First-principles data

monoclinic barium metaniobate [C2/m] | HSE06 | energy of formation -3.01 eV per atom
Ti4AlN3 MAX phase, biaxially strained by +2% in the (10-10) plane | optPBE-vdW | energy relative to the unstrained cell 11.16 meV/atom | mean in-plane stress, positive in tension 7.710 GPa
β-cristobalite silicon dioxide [I-42d] | r²SCAN | bulk modulus 24 GPa [experiment: SiO2 (rutile type, P42/mnm): bulk modulus = 313 GPa (single crystal, single-crystal XRD compression)]
trigonal TiTaNb2C2 [P3m1] | PET-OMAD-S (machine-learned potential) | lowest optical phonon at the zone centre (negative if imaginary) 55.96 cm⁻¹
hexagonal Ba3MgRh2O9 [P63/mmc] | r²SCAN | mean phonon frequency (Ba) 96 cm-1 | mean phonon frequency (Mg) 303 cm-1 | mean phonon frequency (Rh) 261 cm-1 | mean phonon frequency (O) 382 cm-1
monoclinic C10H2N4O8Pb3 [C2/c] | r²SCAN+rVV10 shifted to the HSE06 gap | refractive index at long wavelengths 1.92 | electronic permittivity 3.69 | refractive index at 589 nm 1.98 | birefringence at long wavelengths 0.129 | birefringence at 589 nm 0.139 | Abbe number 23
monoclinic Zn2Sn2As3N [C2] | r²SCAN | permittivity at 633 nm (ε1) 12 | permittivity at 633 nm (ε2) 9.1
orthorhombic HgGeS [Pmmn] | r²SCAN+rVV10 | percent change of axes for 1 percent of volume (a) 0.13 | percent change of axes for 1 percent of volume (b) 0.24 | percent change of axes for 1 percent of volume (c) 0.63
rhombohedral Al6Ge5 [R-3c] | r²SCAN | Frohlich mass (hole) 0.47 m_e | Frohlich mass (electron) 0.23 m_e
interface of YScO3 with K0.5Na0.5Ta0.75Sb0.25O3, (001) orientation, at the in-plane lattice constant of GdScO3 | a dielectric-dependent hybrid + SOC | hole barrier from the first layer into the second 0.395 eV | calculated first layer's gap 6.651 eV | calculated second layer's gap 4.250 eV
hexagonal strontium ferrite [P63/mmc] | HSE06+D3 (remark: D3 may have made this false) | spin moment of Fe 3.99 μB | spin moment of O 0.39 μB
orthorhombic SBT [Aea2], point defect V_Bi | r²SCAN with HSE06 band edges (remark: By its imaginary polar vibration the perfect crystal would distort at 0 K, and these numbers are for the undistorted form) | zero phonon line (hole capture at charge 0) 1.93 eV | classical barrier to nonradiative capture (hole capture at charge 0) 0.11 eV